| formula | conventional cell volume [Å³], experimental |
|---|---|
| ZrCo (Pm-3m, 2 atoms per cell, diffraction) | 32 |
| CoSn(BO3)2 (R-3, hexagonal axes, Z = 3, 300 K, powder X-ray diffraction) | 288 |
| EuGePt (P213, Z = 4, diffraction) | 281 |
| Mg2Sn (antifluorite, Fm-3m, 12 atoms per cell) | 308 |
| NiSbS (ullmannite, P213, Z = 4) | 209 |
| ScAlAu2 (Fm-3m, Z = 4) | 278 |
| Mg3P2 (cI80, Ia-3, Z = 16) | 1730 |
| CoH15PdN5Cl5 (Pna21, 108 atoms per cell, diffraction) | 1230 |
| SmMnO3 (Pnma, 20 atoms per cell, diffraction) | 235 |
| C10H10CoI (Cmcm, Z = 4, 150 K, diffraction) | 990 |
| Mn3Si (D0_3, Fm-3m, Z = 4) | 187 |
| Ti4AlN3 (hexagonal, P63/mmc, Z = 2, 633 K) | 183 |
| Ta3S2 (Aem2, Z = 8, diffraction) | 722 |
| C2H6B5O2 (P-1, Z = 2, 153 K, diffraction) | 290 |
| K3AgC4S4N4 (P21/c, Z = 4, 293 K, diffraction) | 1390 |
| CaCN2 (R-3m, hexagonal axes, Z = 3, diffraction) | 174 |
| SiC (P3m1, 38 atoms per cell, diffraction) | 393 |
| ZrSiO4 (zircon, I41/amd, 24 atoms per cell) | 257 |
| EuB6 (CaB6 type, Pm-3m, 7 atoms per cell) | 73 |
| Bi2TeSe2 (alloy, R-3m, hexagonal axes, 15 atoms per cell, diffraction) | 450 |
| C2O3F6 (P-1, 22 atoms per cell, diffraction) | 280 |
| BaGd2Te4 (Pnma, 28 atoms per cell, diffraction) | 998 |
| Ce3Te4 (cubic Th3P4 type, I-43d, 28 atoms per cell, 300 K, powder XRD Rietveld) | 868 |
| CO (cubic, P213, Z = 4) | 180 |